Values from experiment

In the laboratory, SrVF5 (P21/c, 56 atoms per cell, diffraction) shows a unit cell volume of 754 Å³.
In the laboratory, Rb2O3 (I-43d, 40 atoms per cell, diffraction) shows a unit cell volume of 801 Å³.
In the laboratory, TlBa2CaCu2O7 (tetragonal, P4/mmm, 13 atoms per cell, oxygen-deficient, O7-delta) shows a unit cell volume of 190 Å³.
In the laboratory, TlTbTe2 (α-NaFeO2 type, R-3m, hexagonal axes, Z = 3) shows a unit cell volume of 422 Å³.